First-principles data

Compound & Space group & Case & expt. & Method & Average volume per atom [A^3/atom] \\
\hline
ordered Cd$_{0.25}$Zn$_{0.75}$Se$_{0.5}$Te$_{0.5}$ & Pm, #6 & -3.6% equibiaxial strain in (010) & - & PBEsol & 25.4 \\
MgAlB$_4$ (magnesium aluminum boride) & P6/mmm, #191 & - & - & mBEEF & 8.8 \\
intermetallic Hf$_3$Ti$_2$Ir$_3$ & P6$_3$/mcm, #193 & - & - & r²SCAN & 17.5 \\
MgScTiS4 & Imma & - & - & r²SCAN & 20.8 \\
intermetallic NbCoGa$_2$ & P4/mmm, #123 & -3% uniaxial deformation along [100] & - & r²SCAN & 13.8 \\
NiGe & P4/nmm & - & NiGe (Pnma): volume 13.40 Å³/atom (diffraction) & rVV10 & 13.8 \\
B2 Mg1 S4 & I4/m, #87 & - & - & PBEsol & 16.8 \\
CsLiIrF$_6$ (cesium lithium iridium fluoride) & P312, #149 & - & - & r²SCAN & 17.8 \\